Calculated properties

According to HSE06 hybrid DFT, substitutional B on the C site complexed with substitutional Ga on the Si site (B$_{C}$–Ga$_{Si}$) in 4H-silicon carbide has a charge-state transition level (0/−) referenced to the VBM of 1.03 eV, a charge-state transition level (0/−) under the CBM of 2.11 eV, a charge-state transition level (−/2−) referenced to the VBM of 1.87 eV and a charge-state transition level (−/2−) under the CBM of 1.27 eV.
According to r2SCAN+rVV10, Tl$_{6}$At$_{5}$Br in C2/m, No. 12 has an electric field gradient V$_{zz}$ at Br of -0.70 ×10²¹ V/m², an asymmetry parameter of the electric field gradient at Br of 0.60, an unsigned quadrupole coupling constant (QCC) of Br of 5.23 MHz and a highest nuclear quadrupole resonance frequency of bromine of 2.77 MHz.
According to r2SCAN meta-GGA, Sc2Ru3Sn in Cmmm has an average partial charge on scandium by Bader partitioning of 1.52 e, an average partial charge on ruthenium by Bader partitioning of -1.13 e and an average partial charge on tin by Bader partitioning of 0.35 e.
According to BEEF-vdW, Ga$_{3}$NiLa$_{2}$ in Pmm2, No. 25 has a density of states N(E) averaged over approximately E$_{F}$ ± 0.2 eV of 0.808 states/eV per atom.
At the r2SCANh level, angelellite (Fe4O3(AsO4)2) in P-1 shows a highest magnetic moment on any atom of 3.94 μB, a saturation magnetic polarisation J$_{s}$ of 0.00 T and a ferromagnetic stabilization energy relative to the lowest competing magnetic order of -151 meV per magnetic atom. In experiments on Fe4O3(AsO4)2 (P-1), the ordered moment is 3.34 μB (for Fe, neutron powder diffraction).
At the r2SCAN meta-GGA level, BaAsF$_{7}$ in P-1, No. 2 shows a Pugh ratio (K/G) of 1.94, a compressional wave velocity of 3.39 km/s, a transverse sound velocity of 1.87 km/s, a mean sound velocity v$_{m}$ of 2.08 km/s, a characteristic Debye temperature Θ of 257 K and a glass limit of κ$_{lat}$ of 0.68 W/mK.
At the HSE06 hybrid DFT level, the (100) surface of Cs2OsO2Cl4 in I4/mmm (10.8 Å film) shows a computed E$_{g}$ of 3.0 eV.
At the r2SCAN+U level, CrPtZnO$_{3}$ in P-1, No. 2 shows a highest magnetic moment on any atom of 2.38 μB, a saturation magnetic polarisation J$_{s}$ of 0.00 T, a magnitude of the spin polarization at the Fermi level of 0.00 % and a ferromagnetic stabilization energy relative to the lowest competing magnetic order of -20 meV per magnetic atom.
According to r2SCAN meta-GGA, IrV$_{2}$N in R3m, No. 160 has a 3d-projected local density of states at the Fermi level per eV per vanadium atom of 1.04, a 5d-projected local density of states at the Fermi level per eV per iridium atom of 0.64 and a 2p-projected local density of states at the Fermi level per eV per nitrogen atom of 0.074.
According to r2SCAN meta-GGA, the (0001) surface of ilmenite-type MgSnO3 in R-3 has a surface IP of 6.2 eV.
According to r2SCAN+rVV10 shifted to the HSE06 gap, PaSc$_{2}$K$_{2}$Se$_{6}$ in C2/m, No. 12 has a computed absorption edge offset above E$_{g}$ of 0.02 eV, an E$_{onset}$ (direct absorption, α = 10/μm) of 4.04 eV, a direct absorption coefficient at 589 nm of 6.8 per μm and a theoretical maximum power conversion efficiency of a 0.5 μm thick solar cell from direct absorption of 20.8 %.
At the r2SCAN+rVV10 with HSE06 band edges level, F-43m ZnSe(110) on Pnma LaCrO3(100) shows a barrier height for holes going from ZnSe to LaCrO$_{3}$ of 1.44 eV and a barrier height for electrons going from LaCrO$_{3}$ to ZnSe of -0.628 eV.